With r2SCAN+rVV10, we obtain for Ba6PdPt2 (P-31m) a volume of 44.7 Å³/atom.

With r²SCAN, we obtain for BaPr2PdO5 (P4/mbm, no. 127) a volume of 15.3 Å³/atom. Experimentally, BaPr2PdO5 (P4/mbm) has a volume of 15.03 Å³/atom (diffraction).

Calculations on Hg2Be3S3Te2 (R3m, no. 160) with r²SCAN yield a volume of 22.0 Å³/atom.

Calculations on chromium sulfide chloride (Pmmn, no. 59) with r2SCAN+rVV10 yield a volume of 19.9 Å³/atom.

With HSE06, we obtain for TaMo (Pm-3m) a volume of 16.5 Å³/atom.

Calculations on Ta4VSi3 (I4/mcm, no. 140) with r²SCAN yield a volume of 15.1 Å³/atom.

Calculations on ZnGaSnSb3 (Imm2) with r2SCAN+rVV10 yield a volume of 30.3 Å³/atom.

With PBEsol, we obtain for Fe3InSn2 (P6/mmm, no. 191) (at 16 GPa) a volume of 15.6 Å³/atom.

With rVV10, we obtain for hexagonal lanthanum(III) oxide (P-3m1, no. 164) (+1.6% biaxial strain in the (10-10) plane) a volume of 17.1 Å³/atom. In the lab, unstrained La2O3 (Ia-3) shows a volume of 18.62 Å³/atom (diffraction).

With SevenNet-l3i5 (machine-learned potential), we obtain for rhombohedral perovskite LaCuO3 a volume of 11.8 Å³/atom. As measured, it has a volume of 11.54 Å³/atom (diffraction).

Calculations on ScUF6 (Fm-3m, no. 225) with r2SCAN+U yield a volume of 20.6 Å³/atom.

With r2SCAN+rVV10, we obtain for Au2SiTe3 (Cc) a volume of 27.8 Å³/atom.

Calculations on WNi4Pd3 (I4/mmm, no. 139) with r²SCAN yield a volume of 12.7 Å³/atom.

With r2SCAN+D3(BJ), we obtain for Li2Cu (I4/mmm, no. 139) a volume of 13.8 Å³/atom.

Calculations on Y5Cu2Te (I4/mcm, no. 140) with r²SCAN yield a volume of 25.4 Å³/atom.

Calculations on ScCu2Ga (P4/mmm, no. 123) with optB88-vdW yield a volume of 15.6 Å³/atom. In experiments on ScCu2Ga (Fm-3m), the volume is 14.59 Å³/atom (diffraction).

With HSE06, we obtain for Ag2HgSnSe2S2 (C2, no. 5) a volume of 26.5 Å³/atom.

Calculations on Ho9CSb5O4 (P4/n, no. 85) with r²SCAN yield a volume of 22.7 Å³/atom.

With WC, we obtain for copper gallium selenide (I-42m, no. 121) a volume of 22.9 Å³/atom. Experiment gives CuGaSe2 (I-42d) a volume of 21.76 Å³/atom (293 K, diffraction).

Calculations on Ti4ZnPt (Cmmm, no. 65) with SOGGA yield a volume of 15.4 Å³/atom.

Calculations on full-Heusler ZrCo2Ga (Fm-3m, no. 225) (-1% biaxial strain in the (001) plane) with r²SCAN yield a volume of 13.6 Å³/atom.

Calculations on Tl2AsSe (P4/mmm) with r²SCAN yield a volume of 25.8 Å³/atom.

With r²SCAN, we obtain for Ca2Zn3AlGe4 (P-4m2, no. 115) a volume of 19.5 Å³/atom.

Calculations on Cs2MnGeCl6 (Fm-3m, no. 225) with r2SCAN+U+rVV10 yield a volume of 27.6 Å³/atom.